When monoclinic Tl2PaBr6 (P2_1/c) is calculated with r2SCAN+rVV10, the mean atomic volume is 35 Å3/atom. In the lab, GaN (P63mc) at ambient pressure shows a volume of 11.52 Å³/atom (diffraction). We ran DFT (PBEsol) on zinc-blende GaN (at 4 GPa) and found that its mean atomic volume is 11 Å3/atom.